DFT results

* PtSe2 [P-3m1], on the r2SCAN+rVV10 structure: TASK calculated bandgap 0.00 eV; vs lab value: PtSe2 (1T, P-3m1): band gap = 0.62 eV (film, bilayer, scanning tunneling spectroscopy)
* sodium lanthanum rhenium nitride Na2LaReN4 [Pmn21, orthorhombic]: r²SCAN Bader partial charge averaged over Na sites 0.85 e, Bader partial charge averaged over La sites 1.96 e, Bader partial charge averaged over Re sites 2.24 e, Bader partial charge averaged over N sites -1.48 e
* yttrium scandium oxide YSc3O6 [P21/m, monoclinic], (10-1) face, terminated by 2 O over Y, from the bulk band edges: HSE06 valence band maximum below the vacuum level 5.91 eV
* BaAl2Si2 [Cmcm]: r²SCAN N_5d(EF) of Ba in states/(eV·Ba atom) 0.14, N_3p(EF) of Al in states/(eV·Al atom) 0.13, N_3p(EF) of Si in states/(eV·Si atom) 0.11
* monoclinic barium bismuthate [C2/m, monoclinic]: r²SCAN (remark: has imaginary modes; without LO-TO splitting) ω_max(Γ) 517 cm⁻¹; vs lab value: highest zone-centre phonon = 565 cm⁻¹ (breathing-distorted perovskite, Raman scattering)
* Hf2FeCo2IrAl2 [P-4m2]: r²SCAN incompressibility 172 GPa
* intermetallic SrPd2Ga [R-3m, rhombohedral]: WC calculated bandgap 0.00 eV
* silver titanium selenide Ag4TiSe4 [I-42m, tetragonal]: r²SCAN+rVV10 (remark: has imaginary modes) wavenumber of the most imaginary phonon mode -22 cm⁻¹, upper limit of the phonon spectrum 317 cm⁻¹, highest Γ-point LO phonon wavenumber 315 cm⁻¹